Q: What does r²SCAN+rVV10 give for the (111) face of C<sub>5</sub>H<sub>5</sub>N<sub>3</sub>S<sub>3</sub> (space group C2/c, #15) (remark: perhaps lowered by a distortion)?
A: The surface energy is 0.20 J m⁻².

Task: estimate the DFT (r2SCAN) result for the Sr-Ca-La compound SrCaLa (space group P4/nmm, #129).
Answer: net magnetization 0.00 μB per atom

Task: estimate the DFT (r2SCAN) result for the In-Sc-Ti-Ag compound In<sub>2</sub>Sc<sub>5</sub>TiAg<sub>4</sub> (space group I4/mmm, #139).
Answer: ρ 6.340 g/cm3, average nearest-neighbor distance 2.938 angstrom, cell parameter a 4.865 angstrom, length of lattice vector c 20.67 angstrom, Sc–neighbour distance averaged over the 8 closest atoms 2.989 angstrom and Ti–neighbour distance averaged over the 8 closest atoms 2.947 angstrom

Task: estimate the DFT (r2SCAN) result for TiRhPdGa (space group I-4m2).
Answer: principal component of the electric field gradient at the palladium site -0.52 ×10²¹ V/m², asymmetry parameter of the electric field gradient at Pd 0.00, absolute value of the nuclear quadrupole coupling constant of palladium 8.27 MHz, highest nuclear quadrupole resonance frequency of palladium 2.48 MHz, principal component of the electric field gradient at the gallium site 0.62 ×10²¹ V/m² and asymmetry parameter of the electric field gradient at Ga 0.00

Task: estimate the DFT (r2SCAN) result for Zr<sub>3</sub>CuO (zirconium copper oxide) (space group Cmcm, #63).
Answer: net magnetization 0.00 μB per atom

Q: What does r²SCAN+SOC give for the (11-20) surface of LaYSeS (space group R3m) (16.1 Å film)?
A: The workfunction is 2.43 eV.

Q: What does DFT (LDA) give for ordered Mg<sub>0.75</sub>Zn<sub>0.25</sub>O (space group Pmmm, #47) (-1% biaxial strain parallel to (100))?
A: The volume is 9.1 Å³/atom.

Q: What does r²SCAN+D3(BJ) give for a sheet of RhSb3S8 (space group R-3m) (2 layers)?
A: The cleavage energy E<sub>cl</sub> is 0.36 J m⁻².

Q: What does DFT (r2SCAN) give for HfGe (hafnium germanide) (space group Pnma, #62)?
A: The Im ε<sub>inter</sub> at ħω = 0.5 eV is 76, the Im ε<sub>inter</sub> at ħω = 0.75 eV is 56, the Im ε<sub>inter</sub> at ħω = 1 eV is 36, the Im ε<sub>inter</sub> at ħω = 1.25 eV is 31, the Im ε<sub>inter</sub> at ħω = 1.5 eV is 26 and the Im ε<sub>inter</sub> at ħω = 2 eV is 19.

Q: What does DFT-PBEsol give for ordered Sn<sub>0.25</sub>Si<sub>0.75</sub> (space group R-3m, #166) (+3% biaxial strain parallel to (0001))?
A: The lowest q = 0 optical phonon frequency ν<sub>opt</sub> (minus sign if imaginary) is 48.36 cm⁻¹.

Q: What does DFT (r2SCAN) give for the Y-Mg-Al compound YMg<sub>3</sub>Al<sub>8</sub> (space group P3m1, #156)?
A: The density of electronic states at ε<sub>F</sub> is 0.31 per eV per atom.

Q: What does hybrid DFT (HSE06) give for the (10-10) face of Pt-Ag-Bi compound PtAgBi<sub>2</sub> (space group P-3m1, #164) (7.7-Å-thick slab) (remark: doubtful)?
A: The workfunction is 4.24 eV.

Task: estimate the DFT-PBEsol result for aluminum thiophosphate (AlPS<sub>4</sub>) (space group I-4, #82) (+1.5% biaxial strain parallel to (001)).
Answer: lowest q = 0 optical phonon frequency ν<sub>opt</sub> (minus sign if imaginary) 99.93 cm⁻¹

Q: What does r²SCANh give for Hf7Ti(CN2)4N8 (space group P3m1)?
A: The formation energy from the elements is -1.27 eV per atom.

Q: What does r²SCAN+rVV10 with HSE06 band edges give for a V<sub>Se</sub> center in Y<sub>2</sub>MgSe<sub>4</sub> (yttrium magnesium selenide) (space group Fd-3m, #227) (remark: further charges may be stable)?
A: The E(+1/+2) - E<sub>VBM</sub> is 1.78 eV, the E<sub>CBM</sub> - E(+1/+2) is 0.39 eV, the E(0/+1) - E<sub>VBM</sub> is 2.07 eV and the E<sub>CBM</sub> - E(0/+1) is 0.10 eV.

Q: What does r²SCAN with HSE06 band edges give for a V<sub>W</sub> center in Sn<sub>5</sub>W<sub>8</sub>O<sub>22</sub> (tin tungsten oxide) (space group P6<sub>3</sub>/m, #176) (12i, frac. coords. 0.06 0.22 0.56, growth conditions minimizing the defect's E<sub>form</sub>) (remark: further charges may be stable)?
A: The E<sub>form</sub> at the VBM (q = -2) is 7.77 eV, the E<sub>form</sub> at the VBM (q = -3) is 9.50 eV and the E<sub>form</sub> at the VBM (q = -4) is 11.42 eV.

Q: What does PET-MAD-S 1.6 (machine-learned potential) give for HfTa5N6 (space group P-6m2)?
A: The volume is 10.7 Å³/atom.

Task: estimate the r²SCAN with HSE06 band edges result for a F<sub>O</sub> center in strontium molybdate (SrMoO<sub>4</sub>) (space group P2<sub>1</sub>/c, #14) (crystallographic site 4e, x/a = 0.34, y/b = 0.6, z/c = 0.01) (remark: further charges may be stable).
Answer: unpaired-electron count n<sub>unp</sub> at a net charge of +1 0.00 and unpaired-electron count n<sub>unp</sub> at a net charge of 0 1

Task: estimate the r²SCAN+D3(BJ) result for InNbO4 (space group Pnc2) (remark: without LO-TO splitting).
Answer: highest optical phonon frequency at Γ 842 cm⁻¹
Experiment gives InNbO4 (P2/c) a highest zone-centre phonon of 817 cm⁻¹ (powder, Raman spectroscopy).

Task: estimate the hybrid DFT (HSE06) result for Cl on S's site in SrSc2S4 (space group Pnma) (site 4c at 0.38 0.25 0.53).
Answer: E(0/+1) - E<sub>VBM</sub> 2.30 eV and E<sub>CBM</sub> - E(0/+1) 0.03 eV

Q: What does r²SCAN+DMFT at 600 K, paramagnetic give for Sr<sub>4</sub>TaV<sub>3</sub>O<sub>12</sub> (strontium tantalum vanadium oxide) (space group Im-3m, #229) (double counting: following, bands: r2scan, kelvin: 600)?
A: The energy gap from paramagnetic DMFT is 0.0 eV, the maximum persistent local moment μ<sub>loc</sub> (one Cartesian component, paramagnetic DMFT) is 0.87 μ_B and the maximum DMFT instantaneous local moment √⟨m_z²⟩ is 1.68 μ_B.

Task: estimate the DFT (r2SCAN) result for LaNiCu2Ga (space group Imm2).
Answer: absorption cross section per particle volume (C<sub>abs</sub>/V) for a small sphere immersed in water, 400 to 700 nm 19 μm²/μm³ and absorption cross section per particle volume (C<sub>abs</sub>/V) for a small sphere immersed in water, 700 to 1350 nm 4.4 μm²/μm³

Task: estimate the DFT (r2SCAN) result for KFr<sub>3</sub>Te<sub>2</sub>O<sub>8</sub> (space group P-3m1, #164).
Answer: energy separation between the two highest valence bands 0.00 eV

Task: estimate the DFT (r2SCAN) result for Ti6Co16Si7 (space group Fm-3m).
Answer: partial DOS of Ti 3d states at E<sub>F</sub> per eV and Ti atom 0.64, partial DOS of Co 3d states at E<sub>F</sub> per eV and Co atom 0.50 and partial DOS of Si 3p states at E<sub>F</sub> per eV and Si atom 0.19